Simulation summary

[r2SCAN+rVV10] TlGeBr3 (Pnma, orthorhombic): V/N = 29.7 Å³ per atom
[MACE-MPA-0 (machine-learned potential)] zirconium orthogermanate (ZrGeO4) (Cmmm, orthorhombic), ε_biax = +3% in the (001) plane: V/N = 12.0 Å³ per atom; vs measured: unstrained ZrGeO4 (I41/a): volume = 10.41 Å³/atom (diffraction)
[DFT (r2SCAN)] ordered Hf0.5Ti1.5Al (P-3m1, trigonal): V/N = 17.3 Å³ per atom
[TM] Mg2GeSe4 (Fd-3m, cubic), 3 GPa: V/N = 21.8 Å³ per atom
[DFT (PBEsol)] SrGaBi2 (P4/mmm, tetragonal): V/N = 28.5 Å³ per atom
[PET-OMat-S (machine-learned potential)] ordered In0.5Al0.5As0.75Sb0.25 (R3m, rhombohedral): V/N = 28.0 Å³ per atom
[DFT (r2SCAN)] CuCdAlS3 (Cm, monoclinic): V/N = 20.5 Å³ per atom
[DFT (r2SCAN)] CeSi2 (I41/amd): V/N = 19.8 Å³ per atom
[r2SCAN+SOC] LaAlTe2 (Pm, monoclinic): V/N = 29.8 Å³ per atom
[DFT (PBEsol)] Ba2GaVO6 (Fm-3m, cubic): V/N = 12.1 Å³ per atom
[DFT (r2SCAN)] YInGaAlP4 (Pm, monoclinic): V/N = 24.2 Å³ per atom
[r2SCAN+rVV10] K2NaErCl6 (P2_1/c, monoclinic): V/N = 27.1 Å³ per atom
[rVV10] ordered Cd0.25Zn0.75O (R-3m, rhombohedral): V/N = 11.2 Å³ per atom
[DFT (r2SCAN)] CaLaNi2Si2 (P-3m1, trigonal): V/N = 19.9 Å³ per atom
[r2SCAN+SOC] Pt5SnSi (P4/mmm): V/N = 15.9 Å³ per atom
[DFT (r2SCAN)] molybdenum dinitride (MoN2) (P-6m2, hexagonal): V/N = 9.5 Å³ per atom
[r2SCAN+rVV10] LiCuPaTe3 (Cmcm, orthorhombic): V/N = 27.9 Å³ per atom
[DFT (r2SCAN)] ScCo6Sn6 (P6/mmm, hexagonal): V/N = 16.3 Å³ per atom
[DFT (r2SCAN)] CaBe (Pmma, orthorhombic): V/N = 26.0 Å³ per atom
[PET-OMAD-S (machine-learned potential)] BaZrN2 (P4/nmm, tetragonal): V/N = 17.9 Å³ per atom
[r2SCAN+rVV10] Pt0.5Pd0.5Te2 (P-3m1), random alloy: V/N = 24.8 Å³ per atom
[r2SCAN+rVV10] HoPSe2S2 (P-1): V/N = 24.6 Å³ per atom
[DFT (r2SCAN)] terbium dodecaboride (TbB12) (Fm-3m, cubic): V/N = 8.1 Å³ per atom
[r2SCAN+rVV10] Ni3Sn-type Ti3In: V/N = 18.1 Å³ per atom
[r2SCAN+rVV10] C16H15N3O3S (P-1, triclinic): V/N = 9.3 Å³ per atom
[rVV10] cubic titanium(IV) bromide: V/N = 33.8 Å³ per atom; vs measured: volume = 35.67 Å³/atom (diffraction)
[DFT (r2SCAN)] Ba2Cu3F12 (P-1, triclinic): V/N = 13.1 Å³ per atom
[PET-MAD-S 1.6 (machine-learned potential)] Nb6IrSn (Pm-3): V/N = 17.9 Å³ per atom
[DFT (r2SCAN)] CaTiRh (P4/nmm, tetragonal): V/N = 22.3 Å³ per atom
[hybrid DFT (HSE06)] ordered Sr2.5Ca0.5Ag2Hg (C2/m, monoclinic): V/N = 30.7 Å³ per atom
[r2SCAN+U] SrMnO2 (R-3m, rhombohedral): V/N = 13.8 Å³ per atom
[SCAN+rVV10] CsRbAgSb (P2_1/m, monoclinic): V/N = 38.9 Å³ per atom